Calculated properties

According to rVV10, a Ru-for-Bi substitution (Ru_Bi) in skippenite (Bi2Se2Te) (substituted fraction x = 1/14) (remark: doubtful: the moment doesn't fit the electron count, so bands are partly filled on this k-mesh) has a theoretical widest band gap in the vicinity of the Fermi level of 0.215 eV and a theoretical gap between the highest occupied and lowest unoccupied levels of 0.000 eV. As measured, undoped Bi2Se2Te (alloy, R-3m) has a band gap of 0.25 eV (ARPES at 10-80 K). According to r2SCAN+rVV10, Bi2PdCa2 (space group C2/m) has a Bader partial charge averaged over Ca sites of 1.38 e, a Bader partial charge averaged over Pd sites of -0.88 e and a Bader partial charge averaged over Bi sites of -0.94 e. According to r²SCAN, Y2S2Se (space group Immm) ([010], [100] shear strain component = +4.5%) has a theoretical E_gap of 2.23 eV. According to r²SCAN, RhScPm2O6 (space group P21/c) has a formation energy from the elements of -3.09 eV atom⁻¹. At the GGA-PBEsol level, RbAlPH (space group P63mc) shows an elastic-constant Debye temperature T_D of 362.1 K. At the r²SCAN level, Ce6BO6N3 (space group P21) shows a magnetization of 0.18 T and an electron spin polarisation at ε_F of 81 %. At the the study of a defect in HSE06 (with r2SCAN's lattice and size correction) level, Te vacancy in Cs2Cu2MgZnTe4 (space group C222) shows a donor level below the CBM (HSE06) of 1.63 eV, a HSE06 acceptor ionisation energy of the defect, measured from the top of the valence band of 2.18 eV and a HSE06 trap depth of the deepest defect level, relative to the nearest band edge of 0.61 eV. At the r²SCAN level, U3Co2Ge7 (space group Cmmm) shows a d_NN(Co–Ge) of 2.31 angstrom and a d_NN(U–Ge) of 2.93 angstrom. At the r2SCAN+rVV10 level, Co2NiTe6 (space group P-31m) shows a Ni 3d orbital occupancy per atom of 8.8, an occupied Ni 3d band centre relative to E_F of -2.51 eV, a Co 3d orbital occupancy per atom of 8.0, an occupied Co 3d band centre relative to E_F of -1.71 eV, a Te 5s orbital occupancy per atom of 1.9 and an occupied Te 5s band centre relative to E_F of -11.63 eV. According to r²SCAN, Tl2KF3 (space group Immm) has a conduction-band effective mass of 0.54 m_e. According to r²SCAN, melt-quenched amorphous In–Si–Ga–O (23.2 at.% In, 9.5 at.% Si, 5.3 at.% Ga and 61.9 at.% O) (remark: a learned potential made the glass) has an ε_s of 12.194. According to r2SCAN0, CsCl-type cesium bromide has a theoretical E_gap of 6.77 eV. Experimentally, it has a band gap of 7.3 eV. According to optB88-vdW, Ba3AsBr3 (space group Pm-3m) has a theoretical E_gap of 1.10 eV. At the GFN1-xTB (tight binding) level, InAl3P3Sb (space group Pmm2) shows a Hill shear modulus of 27.35 GPa, a Young's modulus (Voigt–Reuss–Hill average) of 72.72 GPa, a frequency of the highest optical mode at Γ in the computed cell of 437.5 cm⁻¹, an enthalpy of mixing ΔH_mix from the Pmm2 end members In4P3Sb and Al4P3Sb of -204.5 meV/atom, a ν_VRH of 0.329 and a H_V (empirical estimate) of 4.130 GPa. According to r2SCAN+rVV10, Tl3Rb2CsCl6 (space group C2/m) has a magnitude of the Rb quadrupole coupling constant of 4.10 MHz and a maximum rubidium nuclear quadrupole resonance (NQR) frequency of 2.06 MHz. According to r²SCAN, NiCoB2 (space group Amm2) has a plasma frequency of 3.17 eV, a v_F,rms of 3.47 ×10⁵ m/s, a λ × ρ_0 of 19.4 ×10⁻¹⁶ Ω m², a lowest plasma frequency ω_p of 3.14 eV, a max. plasma freq. of 3.21 eV and an electrical resistivity times electron mean free path (ρ·λ) for transport along the best axis of 19.2 ×10⁻¹⁶ Ω m². According to r²SCAN, SrGaSbO (space group P63mc) has a compression modulus of 52 GPa. At the PBEsol+DMFT level, As substituting for P (site 1 of 2) in Cu3P2O8 (space group R3) (1 in 4) (remark: not the ground state) shows a largest long-lived d-shell local moment in the paramagnetic state of 0.912 μ_B and a largest unscreened (instantaneous) d-shell local moment of 0.961 μ_B. According to r2SCAN with spin–orbit coupling, Sr6P3N (space group R-3) (remark: The undoped crystal's own electrons and holes change the coefficient by 10 μV/K or more up to 10¹⁸ per cm³ at 900 K, and the second set's often at heavier doping and lower temperature too. Those values hang on the gap, and on giving electrons and holes the same relaxation time. r2SCAN usually makes a gap too narrow; The holes are so heavy that they may hop rather than move in bands, which the calculation assumes) has a conductivity-to-relaxation-time ratio (undoped, a direction, 900 K) of 0.0089 ×10¹⁸ per Ω m s and an undoped electrical conductivity over relaxation time along the c axis at 900 K of 0.0094 ×10¹⁸ per Ω m s. According to r²SCAN, Zr6As2N (space group C2/m) has an ε″ (interband, 0.5 eV) of 52, an ε″ (interband, 0.75 eV) of 36, an ε″ (interband, 1 eV) of 24, an ε″ (interband, 1.25 eV) of 24, an ε″ (interband, 1.5 eV) of 21 and an ε″ (interband, 2 eV) of 22. According to r2SCAN with spin–orbit coupling, electrons as charge carriers in Nb7LaO12 (space group P21/c) (remark: The undoped crystal's own electrons and holes change the coefficient by 10 μV/K or more up to 10¹⁹ per cm³ at 600 K and up to 10²⁰ at 900 K, and the second set's often at heavier doping and lower temperature too. Those values hang on the gap, and on giving electrons and holes the same relaxation time. r2SCAN usually makes a gap too narrow. In the DFT code and without spin-orbit coupling, HSE06 gives these bands a gap of 1.21 eV) has a S (300 K, doping 1e+18 cm⁻³) of -623 μV K⁻¹, a S (300 K, doping 1e+19 cm⁻³) of -425 μV K⁻¹, a S (300 K, doping 1e+20 cm⁻³) of -228 μV K⁻¹ and a S (300 K, doping 1e+21 cm⁻³) of -45 μV K⁻¹. According to r²SCAN, SnTi (space group Pnma) has an elastic modulus c44 of 30.4 GPa, an elastic modulus c55 of 37.1 GPa and an elastic modulus c66 of 87.0 GPa. At the r²SCAN level, Sr2InGe2 (space group P4/mbm) shows a d_NN(Ge–Ge) of 2.54 angstrom, a d_NN(In–Ge) of 3.01 angstrom and a d_NN(Sr–Ge) of 3.25 angstrom. According to r2SCAN+rVV10 with HSE06 band edges, Bi vacancy in BiInS3 (space group P21/m) has a N_unpaired (q = +2) of 1, a N_unpaired (q = +1) of 0.00, a N_unpaired (q = -1) of 0.00 and a N_unpaired (q = -3) of 0.00.